DFT results

| Compound | Space group | Case | Functional | Result | experiment |
|---|---|---|---|---|---|
| RuRhSn | Pnma | element: Sn | a learned potential, harmonic, on a structure that the potential relaxed and DFT didn't | wavenumber of the lowest-lying q = 0 optical phonon computed with an ML potential (negative for an unstable mode) 76 1/cm; highest zone-centre mode wavenumber from an ML force field neglecting LO/TO splitting 244 1/cm; lowest cell-doubling zone-boundary phonon frequency (MLIP, imaginary modes shown as negative) 43 1/cm; most negative phonon frequency (MLIP, 0 if no imaginary modes) 0 1/cm; highest phonon wavenumber calculated with a machine-learning force field 249 1/cm; average phonon frequency from a machine-learning interatomic potential 156 1/cm | - |
| Ta<sub>3</sub>NTe<sub>3</sub> | P6<sub>3</sub>/m | element: Te | a learned potential, harmonic, on a structure that the potential relaxed and DFT didn't | wavenumber of the lowest-lying q = 0 optical phonon computed with an ML potential (negative for an unstable mode) 58 1/cm; highest zone-centre mode wavenumber from an ML force field neglecting LO/TO splitting 384 1/cm; lowest cell-doubling zone-boundary phonon frequency (MLIP, imaginary modes shown as negative) 32 1/cm; most negative phonon frequency (MLIP, 0 if no imaginary modes) 0 1/cm; highest phonon wavenumber calculated with a machine-learning force field 384 1/cm; average phonon frequency from a machine-learning interatomic potential 164 1/cm | - |
| K3Au4 | R-3m | - | a learned potential, harmonic, on a structure that the potential relaxed and DFT didn't | wavenumber of the lowest-lying q = 0 optical phonon computed with an ML potential (negative for an unstable mode) 18 1/cm; highest zone-centre mode wavenumber from an ML force field neglecting LO/TO splitting 193 1/cm; lowest cell-doubling zone-boundary phonon frequency (MLIP, imaginary modes shown as negative) 8 1/cm; most negative phonon frequency (MLIP, 0 if no imaginary modes) 0 1/cm; highest phonon wavenumber calculated with a machine-learning force field 193 1/cm; average phonon frequency from a machine-learning interatomic potential 93 1/cm | - |
| Pb<sub>3</sub>In | Pm-3m | - | PET-MAD, harmonic (on a structure that the potential relaxed and DFT didn't) | wavenumber of the lowest-lying q = 0 optical phonon computed with an ML potential (negative for an unstable mode) 23 1/cm; highest zone-centre mode wavenumber from an ML force field neglecting LO/TO splitting 67 1/cm; lowest cell-doubling zone-boundary phonon frequency (MLIP, imaginary modes shown as negative) 14 1/cm; most negative phonon frequency (MLIP, 0 if no imaginary modes) 0 1/cm; highest phonon wavenumber calculated with a machine-learning force field 72 1/cm; average phonon frequency from a machine-learning interatomic potential 47 1/cm | - |
| K<sub>2</sub>CsOI | P4/mmm | element: K | a learned potential, harmonic, on a structure that the potential relaxed and DFT didn't | wavenumber of the lowest-lying q = 0 optical phonon computed with an ML potential (negative for an unstable mode) 30 1/cm; highest zone-centre mode wavenumber from an ML force field neglecting LO/TO splitting 207 1/cm; lowest cell-doubling zone-boundary phonon frequency (MLIP, imaginary modes shown as negative) -12 1/cm; most negative phonon frequency (MLIP, 0 if no imaginary modes) -12 1/cm; highest phonon wavenumber calculated with a machine-learning force field 318 1/cm | - |
| Hg<sub>11</sub>Sr<sub>3</sub>Te<sub>2</sub> | R-3m | - | a learned potential, harmonic, on a structure that the potential relaxed and DFT didn't | wavenumber of the lowest-lying q = 0 optical phonon computed with an ML potential (negative for an unstable mode) 15 1/cm; highest zone-centre mode wavenumber from an ML force field neglecting LO/TO splitting 139 1/cm; lowest cell-doubling zone-boundary phonon frequency (MLIP, imaginary modes shown as negative) -11 1/cm; most negative phonon frequency (MLIP, 0 if no imaginary modes) -11 1/cm; highest phonon wavenumber calculated with a machine-learning force field 140 1/cm | - |
| SrCO<sub>3</sub> | Ama2 | - | PET-MAD, harmonic (on a structure that the potential relaxed and DFT didn't) | wavenumber of the lowest-lying q = 0 optical phonon computed with an ML potential (negative for an unstable mode) 59 1/cm; highest zone-centre mode wavenumber from an ML force field neglecting LO/TO splitting 1515 1/cm; lowest cell-doubling zone-boundary phonon frequency (MLIP, imaginary modes shown as negative) -57 1/cm; most negative phonon frequency (MLIP, 0 if no imaginary modes) -57 1/cm; highest phonon wavenumber calculated with a machine-learning force field 1548 1/cm | SrCO3 (Pnma): highest zone-centre phonon 1546 cm⁻¹ (298 K, Raman spectroscopy) |
| VH<sub>2</sub> | Fm-3m | element: H | a learned potential, harmonic, on a structure that the potential relaxed and DFT didn't | wavenumber of the lowest-lying q = 0 optical phonon computed with an ML potential (negative for an unstable mode) 1189 1/cm; highest zone-centre mode wavenumber from an ML force field neglecting LO/TO splitting 1419 1/cm; lowest cell-doubling zone-boundary phonon frequency (MLIP, imaginary modes shown as negative) 201 1/cm; most negative phonon frequency (MLIP, 0 if no imaginary modes) 0 1/cm; highest phonon wavenumber calculated with a machine-learning force field 1445 1/cm; average phonon frequency from a machine-learning interatomic potential 965 1/cm | - |